Simulation summary

crystal & space group & theory & computed band gap [eV] & experiment \\
\hline
La₄Ti₃O₁₂ & R3̄ & HSE06 hybrid DFT & 4.57 & band gap 3.95 eV (powder, diffuse reflectance onset) \\